| crystal | symmetry | system | functional | remark | result | measured |
|---|---|---|---|---|---|---|
| PbFeF7 | P21 | transition: Néel | PBE force theorem | - | Curie–Weiss temperature from the magnetic force theorem -360 K; magnon bandwidth W (force theorem) 27 meV; speed of spin waves within the force-theorem approach 16.0 km s⁻¹ | - |
| tantalum ruthenium boride (Ta3RuB4) | Immm | - | PBE | - | bulk elastic modulus 261 GPa | - |
| holmium scandium boride (HoScB4) | P6/mmm | - | phonons alone in r2SCAN, at 300 K | - | electronic mean free path ℓ at T = 300 K calculated with r²SCAN 10.7 nm | - |
| α-cadmium sulfate | Pmn21 | - | r2SCAN, of the electrons alone, at long wavelengths | - | index of refraction (n) 1.720; Δn 0.013 | - |
| face-centered cubic gold | - | at 12 GPa | PBEsol | - | bulk elastic modulus 241 GPa | Au (Fm-3m) at ambient pressure: bulk modulus 173.2 GPa (298 K, isothermal) |
| hafnium nitride bromide | Pmmn | - | r2SCAN, of the electrons alone | - | Δn 0.476; index of refraction (n) 2.217 | - |
| Cd3MgS2Se2 | Cm | - | PBEsol | doubtful | static εr 9.6 | - |
| BeZnGe2N4 | P-4m2 | - | r2SCANh | - | calculated Eg (direct) 3.27 eV; mass per unit volume 5.64 g cm⁻³ | - |
| gamma-titanium aluminide | - | +3% equibiaxial strain in (001), other strain components zero | PBEsol | - | mean nearest-neighbor separation 2.866 Å; shortest Ti–neighbor distance in the first coordination shell 2.866 Å; distance from titanium to the furthest atom in its first coordination sphere 2.882 Å | - |
| nickel trifluoride | C2/m | - | r2SCAN+U | - | mass per unit volume 3.18 g cm⁻³ | - |
| Cs3ThCl7 | R-3m | - | r2SCAN+rVV10 | - | magnetic moment 0.00 Bohr magnetons per atom | - |
| TiTaRhAl | P4mm | - | r2SCAN | - | bulk elastic modulus 169 GPa | - |
| gallium | Cmce | at 20 GPa | PBEsol | - | lowest zone-center optical phonon frequency (negative if imaginary) 98.32 cm^-1 | - |
| Ag | Fm-3m | - | MACE-MPA-0 (machine-learned potential) | - | atomic volume 18.0 Å³/atom | volume 16.87 Å³/atom (diffraction) |
| indium gallium aluminum phosphide (InGaAlP3) | P3m1 | (11-20) slab, 4.0-Å-thick slab | PBEsol | - | mean nearest-neighbor separation 2.329 Å; slab thickness between the outermost nuclei 2.685 Å; shortest interatomic distance 2.284 Å | - |
| zirconium vanadium nitride (Zr2VN3) | P-3m1 | - | MACE-MPA-0 (machine-learned potential) | without LO-TO splitting | highest-frequency Γ mode without LO–TO splitting 471 cm^-1 | - |
| zirconium tungsten germanide (ZrWGe2) | P-6m2 | - | PBEsol | - | in-plane ρλ product 9.853 10⁻¹⁶ Ω m²; bulk resistivity × MFP, c direction 11.41 10⁻¹⁶ Ω m² | - |
| cubic lanthanum trihydride | - | - | r2SCAN+rVV10 | - | formation energy per atom -0.70 eV atom⁻¹ | - |
| lithium zinc silicide (Li4Zn5Si3) | P-6m2 | - | r2SCAN+rVV10, for the best-conducting or the mean polarisation | - | energy of the first plasmon for the polarisation of highest conductivity or averaged over polarisations 13.99 eV | - |
| zirconium vanadium boride (ZrV2B2) | Cmmm | - | PBE | - | atomic volume 11.8 Å³/atom | - |
| AgI | F-43m | - | GW (G0W0@PBE) | - | calculated lowest direct bandgap 2.405 eV | band gap 2.8 eV (zincblende) |
| niobium iron ruthenium antimonide (Nb2FeRuSb2) | P-4m2 | - | PET-OMAD-S (machine-learned potential) | - | modulus of rigidity (Hill average) 68.30 GPa; E_VRH 181.0 GPa; highest zone-center phonon frequency of the computed cell 278.6 cm^-1; energy of mixing ΔE_mix (reference states: NbFeSb and NbRuSb, both in space group F-43m) 12.30 meV atom⁻¹; VRH Poisson's ratio 0.325; longitudinal wave speed cL in a polycrystal 5.419 km s⁻¹ | - |
| europium copper phosphide (EuCuP) | P63/mmc | - | r2SCAN | - | calculated band gap 0.00 eV | - |
| ReNi intermetallic | Pmma | - | r2SCAN | - | atomic volume 12.5 Å³/atom | - |